DFT results

With PET-OMat-S (machine-learned potential), we obtain for Cd<sub>2</sub>Hg<sub>3</sub>ZnSe<sub>6</sub> in Cm (pressure: 4 GPa) a V/N of 27.1 Å³/atom.

With SevenNet-0 (machine-learned potential), we obtain for CsKSbF6 in P3m1 a V/N of 19.2 Å³/atom.

Calculations on RuO2 in P42/mnm (-1% biaxial strain in the (001) plane) with MACE-MPA-0 (machine-learned potential) yield a V/N of 10.9 Å³/atom. Measurements on unstrained RuO2 (P42/mnm) find a volume of 10.45 Å³/atom (diffraction).

Calculations on KInS2 in C2/c with r2SCAN+rVV10 yield a V/N of 27.7 Å³/atom. In the lab, it shows a volume of 27.91 Å³/atom (diffraction).